Computed values

With DFT (r2SCAN), we obtain for Sc2CuSn6 (Cmmm, No. 65) (remark: metallic, and in good metals electrons carry most of the heat) a ratio of bulk to shear moduli (K/G) of 1.88, a longitudinal wave velocity of 4.15 km/s, a S-wave velocity V_S of 2.31 km/s, an average sound velocity of 2.57 km/s, a Debye temperature T_D of 270 K and a minimum lattice contribution to the thermal conductivity of 0.60 W/m-K. With DFT (r2SCAN), we obtain for LaRh4Sn (F-43m, No. 216) a mean Bader effective charge Q_B of La of 1.43 e, a mean Bader effective charge Q_B of Rh of -0.46 e and a mean Bader effective charge Q_B of Sn of 0.41 e. Calculations on Ta2Al2O2BrCl7 (P1) (on the lattice of Ta2Ga2O2BrCl7) with r²SCAN+rVV10 yield a calculated band-gap energy of 0.0 eV. With vdW-DF, we obtain for Tl2AlGaS4 (I-42m, No. 121) a min. optical phonon freq. at Γ (imag. as negative) of -59.60 cm-1. With r²SCAN + spin-orbit coupling, we obtain for hole transport in AgInTeSe (Cc, No. 9) (remark: The undoped crystal's own electrons and holes change the coefficient by 10 μV/K or more up to 10¹⁸ per cm³ at 600 K and up to 10¹⁹ at 900 K, and the second set's often at heavier doping and lower temperature too. Those values, of which some even have their sign reversed, hang on the gap, and on giving electrons and holes the same relaxation time. r2SCAN usually makes a gap too narrow. HSE06 gives these bands a gap of 0.81 eV) a 300 K Seebeck coefficient when doped to 1e+18 carriers per cubic centimeter of 404 uV/K, a 300 K Seebeck coefficient when doped to 1e+19 carriers per cubic centimeter of 230 uV/K, a 300 K Seebeck coefficient when doped to 1e+20 carriers per cubic centimeter of 115 uV/K and a 300 K Seebeck coefficient when doped to 1e+21 carriers per cubic centimeter of 43 uV/K. Calculations on Sr2CrTaO6 (P4/mbm, No. 127) with DFT (r2SCAN) (remark: not the ground state) yield a V/N of 12 A^3/atom. With PET-OMAD-S (machine-learned potential), we obtain for Sc2SeS (R3m, No. 160) an arithmetic mean of the Voigt and Reuss shear moduli of 56.97 GPa, a VRH Young's modulus of 142.8 GPa, an elastic stiffness coefficient c11 of 158.2 GPa, an elastic stiffness coefficient c12 of 48.32 GPa, an elastic stiffness coefficient c13 of 70.52 GPa and an elastic stiffness coefficient c33 of 180.4 GPa. With MACE-MPA-0 (machine-learned potential), we obtain for ScIn3Ga4O12 (C2/m) a V/N of 12 A^3/atom. Calculations on Hf2TaMoGe2 (Pmc21, No. 26) with OFR2 yield a density of electronic states g(E) within roughly 0.4 eV on either side of the Fermi level of 0.285 states/eV per atom. With r²SCAN+rVV10, we obtain for K2SeS2 (Cmc21, No. 36) a V_zz(Se) of -65.3 ×10²¹ V/m², a quadrupole asymmetry parameter for selenium of 0.33, a V_zz(S) of 25.3 ×10²¹ V/m², a quadrupole asymmetry parameter for sulfur of 0.04, a size of the S NMR quadrupolar coupling C_Q of 42.4 MHz and a S NQR frequency ν_NQR (highest line) of 21.2 MHz. With DFT (r2SCAN), we obtain for YNiAu (C2/m, No. 12) an yttrium 4d occupation number per atom of 2.1, an occupied Y 4d band center relative to the Fermi level of -2.56 eV, a nickel 3d occupation number per atom of 8.9, an occupied Ni 3d band center relative to the Fermi level of -1.62 eV, a gold 5d occupation number per atom of 9.6 and an occupied Au 5d band center relative to the Fermi level of -5.00 eV. With PET-OMat-S (machine-learned potential), we obtain for a Gd_Ba center in B8 BaO (on 1 of 18 sublattice sites) a substitution energy E_sub of -1.6 eV. With DFT (r2SCAN), we obtain for Nb3O7F (Cm) (at 600 K) a phonon frequency at which cumulative κ_lat reaches 50% of the total of 108 cm-1 and a phonon frequency at which cumulative κ_lat reaches 90% of the total of 795 cm-1. With r²SCAN with HSE06 band edges, we obtain for an O_i center in Ba2Y2O5 (C2/m, No. 12) (remark: further charges may be stable) a zero-phonon line (ZPL) for electron capture at q = -1 of 2.35 eV, a Franck–Condon shift for electron capture at charge -1 of 1.48 eV, an average phonon energy for electron capture in charge state -1 of 62 meV, a Huang–Rhys factor S (lower bound, electron capture, q = -1) of 24.0 and a PL band maximum ħω_max for radiative capture of a CBM electron in charge state -1 of 0.87 eV. Calculations on N on O's site in MgTi2O2(PO4)2 (P21/c) (site 4e at 0.26 0.51 0.18) with r²SCAN with HSE06 band edges yield a (+1/0) CTL above the VBM of 1.50 eV, a donor ionization energy (+1/0) of 3.56 eV, an acceptor ionization energy (0/-1) of 2.32 eV and a (0/-1) CTL below the CBM of 2.74 eV. With r²SCAN+rVV10, we obtain for Cs2MgSnTe4 (C2/c, No. 15) a heat of formation of -0.9 eV/atom. Calculations on TlGaTe2 (I4/mcm, No. 140) with hybrid DFT (HSE06) yield a calculated band-gap energy of 1.0 eV. Experimentally, it has a band gap of 0.84 eV (thermal gap from electrical transport). With DFT (r2SCAN), we obtain for Ga2ZrO5 (Cmcm, No. 63) a V/N of 12 A^3/atom. With DFT (LDA), we obtain for NiCuAl (Imm2, No. 44) a heat of formation of -0.4 eV/atom. Calculations on Ca2Au2Ga3 (C2/m, No. 12) with DFT (r2SCAN) yield a modulus of rigidity of 30.7 GPa, an E of 80.3 GPa, a Poisson ratio of 0.31, a D_calc of 7.89 g/cc, a bulk modulus of elasticity of 69.5 GPa and a universal anisotropy index A^U of 0.32. Calculations on Sr2CuF6 (Cmce, No. 64) with spin-polarised G0W0@HSE06 (with r²SCAN+U's spin-orbit coupling added) yield an energy separation between spin-up and spin-down conduction band minima from one-shot GW on HSE06 with spin-orbit interaction of 0.81 eV, a QP band gap E_g (G0W0/HSE06, with SOC) of 8.36 eV and a separation between the CBM and the lowest empty d state in spin-orbit-corrected one-shot GW starting from HSE06 of 0.00 eV. Calculations on Y3PdSi3 (C2/m, No. 12) with DFT (r2SCAN) yield a stiffness coefficient c46 of 5.1 GPa. Calculations on Hf3Fe4Al (R-3m) with rVV10 yield a V/N of 15 A^3/atom. Calculations on BaSr2CaTe4 (P2/m, No. 10) with r²SCAN+rVV10 yield an energy above hull (E_hull) of 29 meV/atom, a cohesive energy per atom of 4.29 eV/atom, a D_calc of 4.79 g/cc and a ΔH_f (incl. SOC) of -1.993 eV/atom. Calculations on Fe2IrAl3 (P4/mmm, No. 123) with MACE-MPA-0 (machine-learned potential) yield a heat of formation of -0.5 eV/atom. Calculations on hexagonal PtSn(10-10)/SiO2(001) (P43212) with r²SCAN+rVV10 yield a shortest interatomic distance across the interface of 2.01 angstrom. With DFT (r2SCAN), we obtain for K2AgIrCl6 (P-3m1, No. 164) (uniaxial [1-100] strain of +0.5%) a min. optical phonon freq. at Γ (imag. as negative) of -29.03 cm-1. With r²SCAN+rVV10, we obtain for K2NbBr6 (I4/mmm, No. 139) a local magnetic moment on Nb of 0.68 Bohr magnetons. With DFT (r2SCAN), we obtain for cubic Na3PSe4 (I-43m, No. 217) a ratio of bulk to shear moduli (K/G) of 3.64, a longitudinal wave velocity of 3.00 km/s, a S-wave velocity V_S of 1.35 km/s, an average sound velocity of 1.52 km/s, a Debye temperature T_D of 156 K and a minimum lattice contribution to the thermal conductivity of 0.38 W/m-K. Calculations on ScIrPtZn (F-43m, No. 216) with DFT (r2SCAN) yield a density of electronic states at ε_F of 0.25 per eV per atom. Calculations on C15 YbPt2 with DFT (r2SCAN) yield a stiffness coefficient c11 of 238 GPa, a stiffness coefficient c12 of 126 GPa and a stiffness coefficient c44 of 86.7 GPa. Calculations on C10H18N2O5 (P21, No. 4) with r²SCAN+rVV10 yield a heat of formation of -0.5 eV/atom.